Simulation summary

PBEsol run on wurtzite AlN (P63mc), at 4.5 GPa (remark: without LO-TO splitting) finished: highest optical phonon frequency at Γ = 733 1/cm [measured: AlN (F-43m): highest zone-centre phonon = 646 cm⁻¹ (film, infrared spectroscopic ellipsometry)]
PBEsol run on rock-salt NaBr (Fm-3m) (remark: without LO-TO splitting) finished: highest optical phonon frequency at Γ = 137 1/cm [measured: NaBr (Fm-3m): highest zone-centre phonon = 135 cm⁻¹ (film, far-infrared transmission)]
PBEsol run on SrAg₅ (P6/mmm) (remark: without LO-TO splitting) finished: highest optical phonon frequency at Γ = 198 1/cm
PBEsol run on CdO (Fm-3m), at 8 GPa (remark: without LO-TO splitting) finished: highest optical phonon frequency at Γ = 300 1/cm [measured: CdO (rocksalt, Fm-3m) at ambient pressure: highest zone-centre phonon = 262 cm⁻¹ (infrared measurements)]
PBEsol run on B₄PAsSb₂ (I-42m) (remark: without LO-TO splitting) finished: highest optical phonon frequency at Γ = 700 1/cm
PBE run on ZrSiO (P4/nmm) (remark: without LO-TO splitting) finished: highest optical phonon frequency at Γ = 493 1/cm
r2SCAN run on Pb2Bi2HgSe5 (R-3m) (remark: without LO-TO splitting) finished: highest optical phonon frequency at Γ = 168 1/cm
MACE-MPA-0 (machine-learned potential) run on HfTaC₂ (P4/nmm) (remark: without LO-TO splitting) finished: highest optical phonon frequency at Γ = 635 1/cm
SevenNet-l3i5 (machine-learned potential) run on TaWNb2 (F-43m) (remark: without LO-TO splitting) finished: highest optical phonon frequency at Γ = 187 1/cm
PET-OMAD-S (machine-learned potential) run on orthorhombic CaCl2 (Pnnm) (remark: without LO-TO splitting) finished: highest optical phonon frequency at Γ = 246 1/cm
PBEsol run on NbP (I4₁md), at 12 GPa (remark: without LO-TO splitting) finished: highest optical phonon frequency at Γ = 416 1/cm [measured: NbP (I41md) at ambient pressure: highest zone-centre phonon = 391 cm⁻¹ (single crystal, Raman at room temperature)]
PBEsol run on rosiaite (PbSb₂O₆), -1% biaxial strain in the (0001) plane (remark: without LO-TO splitting) finished: highest optical phonon frequency at Γ = 651 1/cm
PBEsol run on tetragonal CaC₂, +1.5% uniaxial strain along [110] (remark: without LO-TO splitting) finished: highest optical phonon frequency at Γ = 1863 1/cm [measured: unstrained CaC2 (I4/mmm): highest zone-centre phonon = 1860 cm⁻¹ (powder)]
PET-MAD-S 1.6 (machine-learned potential) run on alpha-Ta₂C (P-3m1), -1.2% biaxial strain in the (0001) plane (remark: without LO-TO splitting) finished: highest optical phonon frequency at Γ = 616 1/cm
r2SCAN run on Ti₂CuAl (P4/mmm) (remark: without LO-TO splitting) finished: highest optical phonon frequency at Γ = 368 1/cm
r2SCAN run on Zr₂CP (P-3m1) (remark: without LO-TO splitting) finished: highest optical phonon frequency at Γ = 512 1/cm